Compound & Symmetry & experiment & Functional & Volume [Å³ per atom] \\
\hline
Ca$_2$TeS & P4/mmm & - & PET-OMAD-S (machine-learned potential) & 27.0 \\
HfNbC$_2$ & P4/mmm & - & optB86b-vdW & 11.8 \\
TiNbAlC & P-6m2 & - & GGA-PBE & 14.2 \\
CsCl-type ruthenium aluminide & - & volume = 13.39 Å³/atom (diffraction) & WC & 13.3 \\